Computed values

HSE06 predicts that NaBiCu2O4 [P4/nmm] has a calculated E_g^dir of 2.87 eV and a calculated band-gap energy (incl. SOC) of 2.69 eV. HSE06 gives monoclinic CoIO₂Sb [No. 11] a calculated E_g^dir of 2.74 eV and a calculated band-gap energy (incl. SOC) of 2.53 eV. HSE06 gives AgScS2 [R3m] a calculated E_g^dir of 3.03 eV and a calculated band-gap energy (incl. SOC) of 2.19 eV. HSE06 predicts that orthorhombic CrN₄SrY₂ [No. 63] has a calculated E_g^dir of 1.05 eV. HSE06 predicts that Mg3B7O13S [I-4c2] has a calculated E_g^dir of 2.08 eV. HSE06 predicts that KNa2ZnF6 [P21/c] has a calculated E_g^dir of 1.28 eV. HSE06 predicts that monoclinic AgI₄Rb [No. 12] has a calculated E_g^dir of 2.06 eV, a calculated band-gap energy (incl. SOC) of 1.85 eV and a calculated lowest direct bandgap including spin-orbit interaction of 1.92 eV. HSEsol gives rhombohedral CaN₂Sn [No. 166] a calculated E_g^dir of 3.11 eV, a calculated density of 6.13 g/cm^3 and an energy relative to the most stable decomposition products of -89 meV/atom. Experimentally, CaN2Sn (R-3m) has a band gap of 2.3 eV (UV-vis diffuse reflectance). HSE06 predicts that orthorhombic CuDyPbSe₃ [No. 62] (remark: 4f levels left out) has a calculated E_g^dir of 2.14 eV. r2SCAN+rVV10 predicts that Sr2CaCl6 [P42/mnm] has a calculated E_g^dir of 5.94 eV. r2SCAN+rVV10 predicts that Rb3Sr2UTe6 [C2/m] has a calculated E_g^dir of 1.07 eV and a calculated band-gap energy (incl. SOC) of 1.00 eV. r2SCAN gives monoclinic Li₂MnO₆Rh [No. 5] a calculated E_g^dir of 0.59 eV.